Computed values

At the rev-vdW-DF2 level, Pt1 Rh1 V2 (No. 65) shows a volume of 14 Å³ per atom.
According to r²SCAN, V5NiIr4 (P4/mmm) has a volume of 13 Å³ per atom.
At the PET-MAD-S 1.6 (machine-learned potential) level, BaZnO2 (P3121) (-0.8% biaxial strain in the (10-10) plane) shows a volume of 17 Å³ per atom. In experiments on unstrained BaZnO2 (P3121), the volume is 16.84 Å³/atom (diffraction).
At the PET-OMat-S (machine-learned potential) level, Ta3Se12I (P4/mnc) shows a volume of 29 Å³ per atom.
According to PBEsol, SrPbSeO6 (P312) has a volume of 14 Å³ per atom.
According to r²SCAN, KGaW2O8 (P-3m1) has a volume of 16 Å³ per atom.
At the PET-MAD-S 1.6 (machine-learned potential) level, C1 Te1 V2 (No. 194) shows a volume of 14 Å³ per atom.
According to r²SCAN, lutetium oxide (No. 63) (biaxial ε∥ = -2%, (010) plane) has a volume of 12 Å³ per atom. Measurements on unstrained Lu2O3 (I213) find a volume of 13.94 Å³/atom (diffraction).
At the r²SCAN+rVV10 level, Bi1 In2 Te1 (No. 63) shows a volume of 33 Å³ per atom.
According to LDA, Hf2 Pd1 Si2 (No. 71) has a volume of 16 Å³ per atom.
At the PBEsol level, Cu2ZnGeTe4 (I-42m) shows a volume of 27 Å³ per atom.
At the r²SCAN level, Bi8In4Nb3TcO28 (P1) shows a volume of 14 Å³ per atom.
At the r²SCAN level, C15 NaPt2 (Fd-3m) shows a volume of 18 Å³ per atom. In the lab, NaPt2 (Fd-3m) shows a volume of 17.45 Å³/atom (diffraction).
At the r²SCAN level, Ir1 Pt3 Si8 (No. 221) shows a volume of 16 Å³ per atom.
At the r²SCAN+U+rVV10 level, Cr2 F12 K1 (No. 2) shows a volume of 13 Å³ per atom.
At the PBEsol level, rock-salt manganese(II) oxide (No. 225) shows a volume of 10 Å³ per atom. When it is measured, the volume is 10.96 Å³/atom (diffraction).